r²SCAN gives cubic AuHfPdZn (F-43m) an ε$_{2}$ at 3 eV excluding the intraband (Drude) term of 7.2 and an ε$_{2}$ at 5 eV excluding the intraband (Drude) term of 8.2.
r²SCAN gives Pd5TlSe (P4/mmm) an average interband ε₂ between 800 and 2500 nm of 35.
r²SCAN+U gives orthorhombic CrLaO3 (at T = 300 K) a lattice thermal conductivity κ$_{L}$ in the a direction of 6.6 W/(m K), a b-axis lattice thermal conductivity of 5.0 W/(m K) and a lattice thermal conductivity along the c axis of 6.8 W/(m K). In the lab, CrLaO3 (Pnma) shows a thermal conductivity of 0.04 W/(cm K) (perovskite).
r²SCAN+rVV10 gives triclinic C$_{10}$H$_{8}$Cl$_{2}$Cu$_{2}$N$_{2}$ (P-1) a mean N Bader volume of 12.5 Å³, a mean H Bader volume of 6.3 Å³, a mean Cu Bader volume of 14.2 Å³, a mean C Bader volume of 10.1 Å³ and a mean Cl Bader volume of 29.9 Å³.
r²SCAN with HSE06 band edges predicts that a N substitutional on O in rhombohedral Er$_{3}$K$_{4}$O$_{8}$Sc (R-3m) (18h site at (0.16, 0.84, 0.56)) (remark: further charges may be stable) has a no-phonon line energy for electron trapping by the defect in charge state 0 of 3.14 eV, a d$_{FC}$ (electron capture, initial charge state 0) of 1.16 eV, a mean phonon energy ħω for electron capture at q = 0 of 48 meV, a lower limit of the Huang-Rhys parameter for electron capture at q = 0 of 24.3 and a vertical emission energy for radiative electron capture by the 0 state of 1.98 eV.
r²SCAN gives tetragonal In$_{3}$Mg (P4/mmm) a density of states at the Fermi level of 0.43 per eV per atom.
an optimally tuned hybrid (PBE-based) gives orthorhombic H$_{2}$O$_{2}$Zn$_{2}$ (Pmn2$_{1}$) a tuned short-range exact-exchange mixing parameter of 26.7 % and a spread of the Wannier function used for tuning of 1.07 Å².
r²SCAN shifted to the HSE06 gap gives YbBO3 (R-3c) a refractive index n (λ → ∞) of 1.73, an ε$_{∞}$ of 2.99, a n at 589 nm of 1.75, an optical anisotropy Δn in the long-wavelength limit of 0.069, a 589 nm birefringence of 0.075 and a ν$_{d}$ of 52. In experiments on YbBO3 (phase not stated), the refractive index is 1.812 (at 589 nm, middle principal value).
optB88-vdW gives the neutral S self-interstitial in tetragonal In$_{5}$S$_{8}$ (I-4m2) (26-atom supercell) a D(E) averaged from about 0.4 eV below to about 0.4 eV above E$_{F}$ of 0.091 states/eV per atom.
r²SCAN with independent particles and HSE06's gap, at 589 nm predicts that orthorhombic GaO$_{6}$Y$_{3}$ (Cmc2$_{1}$) has a refractive-index anisotropy Δn at 589 nm (when below the direct energy gap) of 0.035 and a n at 589 nm (for ħω < direct E$_{g}$) of 1.94.
RPA gives zinc-blende InP (F-43m) (on the r2SCAN+rVV10 structure) a heat of formation of -0.31 eV per atom. As measured, it has a formation enthalpy of -88.7 kJ/mol (298 K).
MACE-MPA-0 (machine-learned potential) predicts that monoclinic Ni$_{6}$Pd$_{2}$Pt (C2/m) has a shear modulus (VRH average) of 77.72 GPa, a Young's modulus E in the Hill approximation of 206.0 GPa, a Poisson's ratio from the Hill-averaged bulk and shear moduli of 0.325, a v$_{L}$ (polycrystal) of 5.184 km s⁻¹, a polycrystalline shear wave velocity of 2.638 km s⁻¹ and a Θ$_{D}$ (elastic) of 378.7 K.
GGA-PBEsol gives rhombohedral ClCsHRb (R3m) (+0.8% isotropic strain within the (0001) plane) (remark: without LO-TO splitting) a highest phonon wavenumber at q = 0 (without LO–TO splitting) of 541 cm⁻¹.
HSE gives monoclinic As$_{8}$HfO$_{18}$ (C2/c) a calculated direct gap E$_{g}$^dir of 5.25 eV, a calculated E$_{g}$^SOC of 5.14 eV and a calculated direct band gap with SOC of 5.25 eV.
r²SCAN+D3(BJ)-ATM gives CaZn3Bi2N6 (P1) a cell volume per atom of 14.6 Å3/atom.
GGA-PBEsol predicts that HfS (I41md) (-3% biaxial strain in the (001) plane) has a min. optical phonon freq. at Γ (imag. as negative) of 130.3 cm⁻¹.
r²SCAN+rVV10 predicts that monoclinic gallium oxide (100) with a strontium disulfide (001) overlayer has an ideal work of separation of 0.439 J m⁻², a shortest interatomic distance across the interface of 2.73 Å and an interface dipole (ID) of -0.713 eV.
r²SCAN gives rhombohedral Ir$_{3}$Mg$_{2}$P (R-3m) a worst-axis ρ$_{0λ}$ of 24.3 ×10⁻¹⁶ Ω m².
r²SCAN predicts that tetragonal Ag$_{2}$Ca$_{2}$Sn (P4/mbm) has a mean Ca Bader volume of 14.6 Å³, a mean Ag Bader volume of 28.9 Å³ and a mean Sn Bader volume of 37.4 Å³.
r²SCAN+rVV10 predicts that monoclinic InSe (C2/m) (remark: without LO-TO splitting) has a highest phonon wavenumber at q = 0 (without LO–TO splitting) of 227 cm⁻¹. Measurements on InSe (gamma (layered), R3m) find a highest zone-centre phonon of 227 cm⁻¹ (Raman).
HSE predicts that rhombohedral AmBa$_{2}$O$_{6}$Ta (R-3) has a calculated direct gap E$_{g}$^dir of 3.25 eV.
r²SCAN gives ZrCoBi (F-43m) an average electron effective mass of 1.40 m_0.
r²SCAN gives orthorhombic AlAu$_{4}$ (Cmmm) a mean Au Bader volume of 21.3 Å³ and a mean Al Bader volume of 5.2 Å³.
r²SCAN+rVV10 predicts that Ba$_{5}$Ta$_{4}$O$_{15}$(0001) with a molybdenum diselenide (0001) overlayer has an ideal work of separation of 0.38 J m⁻², a shortest interatomic distance across the interface of 3.46 Å and an interface dipole (ID) of 0.41 eV.